Calculations on orthorhombic Au2Pd6Ti [Fmmm] with r2SCAN yield a ΔHf of -0.36 eV per atom.

Calculations on rhombohedral SrBaICl3 [R3m] with PBEsol yield a ΔHf of -2.43 eV per atom.

With r²SCAN+rVV10, we obtain for triclinic C20H18CdN2O10 [P-1] a ΔHf of -0.40 eV per atom.

With r2SCAN, we obtain for KW2O5 [Pnma] a ΔHf of -2.04 eV per atom.

Calculations on monoclinic aluminum bromide (AlBr3) [P21/c] with r²SCAN+rVV10 yield a ΔHf of -1.22 eV per atom. Measurements on it find a formation enthalpy of -511.8 kJ/mol (298 K).

Calculations on orthorhombic Co5Ru3 [Pmm2] with MACE-MPA-0 (machine-learned potential) yield a ΔHf of 0.12 eV per atom.

With r2SCAN, we obtain for orthorhombic AgTi2B2 [Cmmm] a ΔHf of -0.61 eV per atom.

Calculations on tetragonal MoNb7 [I4/mmm] with PET-OMat-S (machine-learned potential) yield a ΔHf of -0.02 eV per atom.

Calculations on LaSeBr [Pnma] with HSE06 yield a ΔHf of -2.22 eV per atom.

Calculations on tetragonal pentavanadium trisilicide with r2SCAN yield a ΔHf of -0.62 eV per atom. When it is measured, the formation enthalpy is -472 kJ/mol, or -0.612 eV per atom.

With rVV10, we obtain for hexagonal PrHI2 [P63/mmc] a ΔHf of -1.55 eV per atom.

Calculations on orthorhombic CuNiY [Pmma] with TM yield a ΔHf of -0.22 eV per atom.

Calculations on tetragonal Cu2STe [I-42d] with PBEsol yield a ΔHf of -0.12 eV per atom.

Calculations on rhombohedral BaMg2As2O8 [R-3] with r2SCAN yield a ΔHf of -2.35 eV per atom.

Calculations on orthorhombic PdK2S2 [Immm] with r²SCAN+rVV10 yield a ΔHf of -1.08 eV per atom.

With r2SCAN, we obtain for monoclinic Cd2La3As6 [C2/m] a ΔHf of -1.06 eV per atom.

Calculations on monoclinic Ga2Au4Ag [C2/m] with r2SCAN yield a ΔHf of -0.08 eV per atom.

Calculations on orthorhombic indium niobate (InNbO4) [P21212] with BLYP (remark: doubtful: it includes the strain energy of another functional's geometry) yield a ΔHf of -2.26 eV per atom.

With r²SCAN+rVV10, we obtain for triclinic C15H19N [P-1] a ΔHf of -0.06 eV per atom.

With r2SCAN, we obtain for rhombohedral Rh2NiY4 [R-3m] a ΔHf of -0.61 eV per atom.

With r²SCAN+rVV10, we obtain for triclinic C22H28CuN2O10 [P-1] a ΔHf of -0.37 eV per atom.

Calculations on triclinic Pb2V2O11Se2 [P-1] with LDA yield a ΔHf of -1.83 eV per atom.

With PET-OMat-S (machine-learned potential), we obtain for orthorhombic Ni3Pd2Co2 [Imm2] a ΔHf of 0.04 eV per atom.

With r2SCAN, we obtain for cubic PbSc3C [Pm-3m] a ΔHf of -0.81 eV per atom.

Calculations on orthorhombic BiGaS4 [Cmmm] with SevenNet-l3i5 (machine-learned potential) yield a ΔHf of -0.03 eV per atom.

With optB88-vdW, we obtain for orthorhombic MoNbN2 [Pnnm] (remark: doubtful: it includes the strain energy of another functional's geometry) a ΔHf of -1.13 eV per atom.

Calculations on monoclinic PdCo3Te8 [C2/m] with r²SCAN+rVV10 yield a ΔHf of -0.22 eV per atom.

Calculations on cubic PdTcHf2 [Fm-3m] with r²SCAN+rVV10 yield a ΔHf of -0.63 eV per atom.

Calculations on SmPtGa [Pnma] with r2SCAN yield a ΔHf of -1.17 eV per atom.

With r²SCAN+rVV10, we obtain for monoclinic VTeSe4 [C2/m] a ΔHf of -0.41 eV per atom.

Calculations on Ga2SiO5 [Pnma] with r²SCAN+rVV10 yield a ΔHf of -2.47 eV per atom.

Calculations on monoclinic Al4Ga2Ca3 [C2/m] with r2SCAN yield a ΔHf of -0.39 eV per atom.